First-principles data

crystal & space group & case & functional & remark & result & observed \\
\hline
Tl2BaHfTe4 & I-42m & - & r²SCAN+rVV10 & - & E_form -0.95 eV atom⁻¹ & - \\
Ti3BeBO & Cmcm & - & DFT-PBE & - & E_form -1.20 eV atom⁻¹ & - \\
GaVO4 & I4_1md & - & DD-r²SCANH with spin-orbit coupling & - & calculated energy gap 2.01 eV & - \\
Ru & - & - & PET-OMAD-S (machine-learned potential) & - & Hill shear modulus 191.7 GPa; aggregate Young's modulus Y (VRH) 480.9 GPa; elastic tensor component C11 583.1 GPa; elastic tensor component C12 177.1 GPa; elastic tensor component C13 194.7 GPa; elastic tensor component C33 635.9 GPa & shear modulus 173 GPa (hcp, 298 K, annealed), Young's modulus 414 GPa (annealed), C11 564 GPa (single crystal, 295 K, picosecond acoustics), C12 187.8 GPa (hcp, single crystal, 298 K, adiabatic), C13 168 GPa (hexagonal, single crystal, 298 K), C33 640.5 GPa \\
AuCuGe2 & P-3m1 & - & PET-MAD-S 1.6 (machine-learned potential) & without LO-TO splitting & maximum zone-center phonon frequency (no LO-TO splitting) 244 cm⁻¹ & - \\
Th2COF2 & P2/m & - & r²SCAN+rVV10 & - & mass per unit volume 9.24 g/cc; energy above the lowest-energy combination of other phases -28 meV/atom; crystal binding energy relative to isolated atoms 7.30 eV atom⁻¹ & - \\
matlockite-type SrFI & - & at the lattice parameters of BaFI & DFT-PBEsol & doubtful & hole effective mass (harmonic mean over directions) 2.312 m₀ & - \\
CaTl3 & Pm-3m & - & DFT-PBEsol & - & K0 40 GPa & - \\
CaPtN & P4/mmm & wavelength: 633, thickness: 10 & PBEsol, for the best-conducting or the mean polarisation & - & lowest plasmon excitation energy (polarization-averaged or polarized along the best-conducting direction) 3.88 eV & - \\
Hf2Si & I4/mcm & - & rSCAN & doubtful: it includes the strain energy of another functional's geometry & E_form -0.79 eV atom⁻¹ & formation enthalpy -190 kJ/mol (298 K) \\
Cr2SeS2 & C2/m & - & DFT-r2SCAN & - & net spin moment 0.00 μB/atom & - \\
Na3MnNbO5 & P-1 & - & r²SCAN+U & - & net spin moment 0.00 μB/atom & - \\
TiSi2O6 & C222 & - & DFT-PBE & - & a 5.179 Å; length of lattice vector b 9.487 Å; cell length c 5.855 Å; mass per unit volume 2.309 g/cc; mean distance to the closest neighbouring atom 1.650 Å; average nearest-neighbor distance around Si (CN = 4) 1.630 Å & - \\
GdB3O6 & C2/c & - & DFT-r2SCAN & the magnetic order is undecided & maximum atomic magnetic moment μ_max 6.88 μ_B; magnetic polarization J 0.83 T; energy by which FM order is favored over the best competing order 0.0 meV per magnetic atom & - \\
Li2PtF6 & P-31m & - & r²SCAN+rVV10 & - & K0 29 GPa & - \\
fluorite-type PtGa2 & Fm-3m & - & DFT-PBEsol & - & calculated energy gap 0.00 eV & band gap 0 eV (CaF2 type, a metal, no gap) \\